{"compound": "PbTe", "space_group": "P63/mmc", "method": "r²SCAN", "a [Å]": 4.543, "c [Å]": 7.929, "density ρ [g cm⁻³]": 7.845, "mean nearest-neighbor separation [Å]": 3.288, "d_min(Pb–first shell) [Å]": 3.288, "maximum first-shell Pb–neighbour separation r_max [Å]": 3.288, "expt.": "PbTe (Fm-3m): density = 8.16 g/cm³ (given as specific gravity)"}
{"compound": "Pb4Fe3O8Br", "space_group": "P4/mmm", "method": "r2SCAN+U", "∂Eg/∂p [meV/GPa]": 9.1, "theoretical derivative of the band gap with respect to ln V [eV]": -0.73, "theoretical change in the smallest direct energy gap per unit volumetric strain [eV]": -0.73, "volume dependence of the magnetic moment, ∂ln m/∂ln V": 0.06, "bulk modulus B [GPa]": 80.9}
{"compound": "trigonal Y3AsS2", "space_group": "P-3m1, no. 164", "method": "r²SCAN", "formation enthalpy [eV/atom]": -2.16}
{"compound": "hexagonal W4AuSnC2", "space_group": "P-6m2, no. 187", "method": "GGA-PBEsol", "lowest q = 0 optical phonon frequency ν_opt (minus sign if imaginary) [1/cm]": 20.88}
{"compound": "tetragonal MgF2(101)/olivine-type Ca2GeO4(100) interface", "method": "r2SCAN+rVV10 with HSE06 band edges", "Ev(MgF2) - Ev(Ca2GeO4) [eV]": -2.91, "Ec(MgF2) - Ec(Ca2GeO4) [eV]": 1.27}
{"compound": "tetragonal RbK2PdF5", "space_group": "P4/mbm, no. 127", "method": "r2SCAN shifted to the HSE06 gap", "absorption threshold for vertical transitions at α = 1 μm⁻¹ [eV]": 5.27, "theoretical absorption onset energy minus bandgap [eV]": 0.57, "absorption threshold for vertical transitions at α = 10 μm⁻¹ [eV]": 7.50, "optical absorption coefficient for vertical transitions at a wavelength of 589 nm [per μm]": 0.00, "photovoltaic efficiency limit of a 0.5 μm film from direct optical transitions [%]": 0.0}
{"compound": "triclinic SrBi5O9", "space_group": "P1, no. 1", "method": "r2SCAN+rVV10", "stiffness matrix element C45 [GPa]": 5.2, "stiffness matrix element C46 [GPa]": -2.5, "stiffness matrix element C56 [GPa]": 8.7}
{"compound": "orthorhombic PuNiC2", "space_group": "Amm2, no. 38", "method": "r²SCAN", "largest atom-resolved magnetic moment [μ_B]": 4.69, "magnetization [T]": 0.00, "magnitude of the spin polarisation P at the Fermi energy [%]": 0.00, "energy of the lowest non-ferromagnetic order relative to the ferromagnetic state [meV per magnetic atom]": -20}
{"compound": "α-Si3N4", "method": "r²SCAN", "remark": "without LO-TO splitting", "maximum zone-center phonon frequency (no LO-TO splitting) [1/cm]": 1037, "expt.": "highest zone-centre phonon = 1034 cm⁻¹ (powder, Raman spectroscopy at room temperature)"}
{"compound": "monoclinic SrRh2As2", "space_group": "P2_1/c, no. 14", "method": "r²SCAN", "density of states at the Fermi energy [per eV per atom]": 0.32}
{"compound": "orthorhombic Ca2InSi", "space_group": "Amm2, no. 38", "method": "r²SCAN", "L* (CIELAB colour)": 73, "a* (CIELAB colour)": 5, "CIE 1976 b* coordinate": 2, "CIELAB chroma": 6}
{"compound": "trigonal Sr3As2", "space_group": "P-3m1, no. 164", "method": "GGA-PBEsol", "theoretical band gap Eg [eV]": 0.54}
{"compound": "rhombohedral SrAl2Sb2", "space_group": "R-3m, no. 166", "method": "r2SCAN+rVV10", "modulus of rigidity (G) [GPa]": 30.5, "E [GPa]": 75.9, "ν": 0.24, "density ρ [g cm⁻³]": 4.29, "bulk modulus B [GPa]": 48.8, "universal elastic anisotropy (AU)": 0.89}
{"compound": "orthorhombic C19H20O", "space_group": "Cmc2_1, no. 36", "method": "r2SCAN+rVV10", "c-axis electron effective mass [m0]": 5.1}
{"compound": "melt-quenched amorphous calcium-magnesium (70 at.% Ca and 30 at.% Mg)", "method": "r²SCAN", "remark": "a learned potential made the glass", "cv (harmonic, 100 K) [J/(g K)]": 0.532, "cv (harmonic, 150 K) [J/(g K)]": 0.617, "cv (harmonic, 200 K) [J/(g K)]": 0.653, "cv (harmonic, 250 K) [J/(g K)]": 0.671, "cv (harmonic, 300 K) [J/(g K)]": 0.682, "cv (harmonic, 400 K) [J/(g K)]": 0.692}
{"compound": "tetragonal Cd2OTe", "space_group": "I-42d, no. 122", "method": "TM", "volume [A^3/atom]": 23.6}
{"compound": "NH4AsO2", "space_group": "P21/c", "system": "(100) surface, ending in H over NH2O", "method": "r2SCAN+rVV10", "shift of the outer H atoms toward the vacuum, relative to the slab midplane [Å]": -0.19}
{"compound": "tetragonal TaIrRhZn", "space_group": "I-4m2, no. 119", "system": "under uniaxial strain of +1.5% in the [001] direction", "method": "HSE", "lowest q = 0 optical phonon frequency ν_opt (minus sign if imaginary) [1/cm]": 131.0}
{"compound": "monoclinic Rb2Ag2US4", "space_group": "C2/m, no. 12", "method": "r2SCAN+rVV10", "magnetization [T]": 0.10}
{"compound": "hexagonal Mg3RuRh2In3", "space_group": "P-62m, no. 189", "method": "r²SCAN", "principal EFG component Vzz at the Mg site [×10²¹ V/m²]": -0.75, "magnesium electric field gradient (EFG) asymmetry parameter": 0.23, "absolute value of eQV_zz/h at the magnesium nucleus [MHz]": 3.61, "highest Mg NQR frequency [MHz]": 1.07, "principal EFG component Vzz at the Ru site [×10²¹ V/m²]": -4.94, "ruthenium electric field gradient (EFG) asymmetry parameter": 0.00}
{"compound": "Mg5CdO6", "space_group": "C2/m", "system": "holes", "method": "HSE06 with spin–orbit coupling", "maximum power factor divided by relaxation time at 300 K [×10¹⁰ W/(m K² s)]": 7.0, "maximum power factor divided by relaxation time at 600 K [×10¹⁰ W/(m K² s)]": 20, "maximum power factor divided by relaxation time at 900 K [×10¹⁰ W/(m K² s)]": 33}
{"compound": "rhombohedral CuAlSe2", "space_group": "R3m, no. 160", "method": "r²SCAN", "modulus of rigidity (G) [GPa]": 26.6, "E [GPa]": 69.9, "ν": 0.31, "density ρ [g cm⁻³]": 4.72, "bulk modulus B [GPa]": 62.1, "universal elastic anisotropy (AU)": 0.89, "expt.": "CuAlSe2 (chalcopyrite, I-42d): density = 4.7 g/cm³, bulk modulus = 84 GPa"}
{"compound": "orthorhombic Mo4Pd3Pt", "space_group": "Fmm2, no. 42", "method": "MACE-MPA-0 (machine-learned potential)", "formation enthalpy [eV/atom]": -0.09}
{"compound": "orthorhombic AgBi3O6", "space_group": "Cmc2_1, no. 36", "method": "r²SCAN", "orbital-resolved DOS at EF for Ag 4d (eV⁻¹ per Ag atom)": 0.11, "orbital-resolved DOS at EF for Bi 6s (eV⁻¹ per Bi atom)": 0.12, "orbital-resolved DOS at EF for Bi 6p (eV⁻¹ per Bi atom)": 0.015, "orbital-resolved DOS at EF for O 2p (eV⁻¹ per O atom)": 0.18}